Reported measurements

KCON4H (P21/c, 32 atoms per cell, 298 K, diffraction) by measurement -> unit-cell volume 423.7 Å³
ZnSe (F-43m, 8 atoms per cell, diffraction) by measurement -> unit-cell volume 180.4 Å³
BaSnHgS4 (Pnn2, 28 atoms per cell, diffraction) by measurement -> unit-cell volume 774.5 Å³
MnTe (NiAs type (B8), P63/mmc, Z = 2, X-ray diffraction) by measurement -> unit-cell volume 99.87 Å³
K3HoV2O8 (P-3m1, Z = 1, 293 K, diffraction) by measurement -> unit-cell volume 224.4 Å³
FeS (troilite, P-62c, Z = 12) by measurement -> unit-cell volume 361.9 Å³
GdMn12 (I4/mmm, Z = 2, diffraction) by measurement -> unit-cell volume 355.7 Å³
Na2MnH8S2O12 (P21/c, Z = 2, 293 K, diffraction) by measurement -> unit-cell volume 511.1 Å³
Fe2P (C22, P-62m, Z = 3) by measurement -> unit-cell volume 102.2 Å³
RbMnF3 (cubic perovskite, Pm-3m, Z = 1, 300 K, X-ray diffraction) by measurement -> unit-cell volume 76.22 Å³
Ag2O (cuprite, Pn-3m, 6 atoms per cell) by measurement -> unit-cell volume 105.2 Å³
Ba2TiSi2O8 (fresnoite, tetragonal, P4bm, 26 atoms per cell, single crystal) by measurement -> unit-cell volume 378.3 Å³
CsNa2 (MgZn2 type (C14), P63/mmc, 12 atoms per cell) by measurement -> unit-cell volume 699 Å³
FeH8C6S2N8O2 (C2/c, Z = 4, 120 K, diffraction) by measurement -> unit-cell volume 1241 Å³
LaZn5 (D2d, P6/mmm, Z = 1) by measurement -> unit-cell volume 108.7 Å³
CeZnB5O10 (P21/c, 68 atoms per cell, diffraction) by measurement -> unit-cell volume 631.8 Å³
B6P (rhombohedral, R-3m, hexagonal axes, 42 atoms per cell) by measurement -> unit-cell volume 367.5 Å³
CuC5O2N3H5Br (P21/c, 68 atoms per cell, 100 K, diffraction) by measurement -> unit-cell volume 787.7 Å³
K2Be2Si6O15 (Cmc21, 100 atoms per cell, diffraction) by measurement -> unit-cell volume 1321 Å³
CaCo4Te4Cl2O12 (C2/c, Z = 4, 296 K, diffraction) by measurement -> unit-cell volume 1468 Å³
MnFe2O4 (spinel, Fd-3m, 56 atoms per cell, 298 K) by measurement -> unit-cell volume 617.4 Å³
NaF (cubic, Fm-3m, Z = 4) by measurement -> unit-cell volume 98.61 Å³
Mg (P63/mmc, 2 atoms per cell, 298 K, phase in as-cast Y-containing Mg-Ni-Cu alloy, XRD Rietveld refinement) by measurement -> unit-cell volume 46.47 Å³
Fe3B (tetragonal, I-4, Z = 8) by measurement -> unit-cell volume 324.5 Å³